Experiment gives Al2O3 (α, R-3c) a band gap of 8.8 eV (300 K).
Q: What does hybrid DFT (HSE06) give for rhombohedral Al$_{2}$O$_{3}$ (R$\bar{3}$)?
A: The theoretical bandgap energy is 7.90 eV.

When AlBBaF2O3 (P-62c) is measured, the optical gap is 7.52 eV (UV absorption edge).
Task: estimate the DFT (r2SCAN) result for hexagonal AlBBaF$_{2}$O$_{3}$ (P$\bar{6}$2c).
Answer: theoretical bandgap energy 7.20 eV

Q: What does hybrid DFT (HSE06) give for monoclinic AgCsPS$_{3}$ (C2/m)?
A: The theoretical bandgap energy is 2.93 eV.

Q: What does DD-r²SCANH with spin-orbit coupling give for cubic ordered Mg$_{0.75}$Zn$_{0.25}$Te (P$\bar{4}$3m)?
A: The theoretical bandgap energy is 3.08 eV.